At the r2SCAN+rVV10 level, monoclinic Cs2Li2GeCl6 [C2/m] shows a distance to the next valence band of 1.40 eV.
According to r²SCAN, orthorhombic bismuth tantalum tungsten oxide BiTaW2O10 [Amm2] has a distance to the next valence band of 0.98 eV.
At the HSE level, orthorhombic SiC [I212121] (at 5 GPa) shows a volume of 11 Å³/atom. As measured, SiC (24-layer polytype, R3m) at ambient pressure has a volume of 10.37 Å³/atom (diffraction).
According to r²SCAN, monoclinic magnesium indium fluoride MgIn2F8 [C2/m] has a hole mass (at 3° from c) of 3.2 m_e, a hole mass (at 3° from the normal to the bc plane) of 8.1 m_e and a hole mass (along b) of 10 m_e.